First-principles data

WZ indium(III) phosphide; r2SCAN+rVV10; in-plane (ab) electron effective mass 0.098 mₑ; effective electron mass in the c direction 0.081 mₑ; vs observed: InP (P63mc): electron mass = 0.093 m_e (nanostructure, in the basal plane, magneto-photoluminescence up to 29 T), electron mass = 0.078 m_e (nanostructure, along c, magneto-photoluminescence up to 29 T)
ordered YSb0.25As0.75 [Cmmm]; r2SCAN+rVV10; G-modulus 52.8 GPa; tensile modulus 129 GPa; Poisson's ratio 0.22; mass density 5.67 g/cm3; bulk modulus 78.1 GPa; elastic anisotropy (universal index) 0.64
La2RuIr3P4 [P-4m2]; r2SCAN meta-GGA; volume per atom 17.0 A^3/atom
rubidium zinc phosphate [P2_1]; r2SCAN meta-GGA; energy above the ground-state hull 0.0 meV atom⁻¹; atomisation energy per atom 4.74 eV atom⁻¹; mass density 3.81 g/cm3
Co2Ge, (100) film, about 7 Å thick, with Ir for the outermost Co; HSE06 hybrid DFT; computed bandgap energy 0.00 eV
MgCu2-type BaPd2; r2SCAN meta-GGA; plasma frequency 2.0 eV; root mean square electron velocity on the Fermi surface 0.40 ×10⁶ m/s; DOS at EF summed over both spin channels 0.20 per eV per atom; dimensionless electron–phonon coupling (EPC) strength λ 0.13; λtr 0.13; λtr-weighted median phonon energy 8.9 meV
La2(C4O4)(SO4)2·4H2O [P21/c]; r2SCAN+rVV10; mh at 18° to [100] 8.4 mₑ; m* of holes at 18° from the normal to (001) 16 mₑ; mh* along b 17 mₑ
Ti2WO6 [C2/m]; r2SCAN+U; mean Bader effective charge QB of Ti 2.36 e; mean Bader effective charge QB of W 2.62 e; mean Bader effective charge QB of O -1.22 e
Y2Rh4Cu2B [I4/mmm]; r2SCAN meta-GGA; 450 nm reflectance 54 %; 550 nm reflectance 51 %; 633 nm reflectance 52 %; 650 nm reflectance 54 %
Ba4IrO7 [C2]; HSE06 hybrid DFT; computed smallest direct gap 2.01 eV
cubic ruthenium ditelluride, at a temperature of 600 K; r2SCAN meta-GGA; third- to second-order force ratio F3/F2 in percent at classical thermal displacements 17; percentage contribution of four-phonon processes to the scattering of heat-carrying phonons 11; wave-like tunneling share of κL in percent 4
CaSnN2 [Pna2_1]; r2SCAN meta-GGA; energy separation ΔE to the next valence band 0.07 eV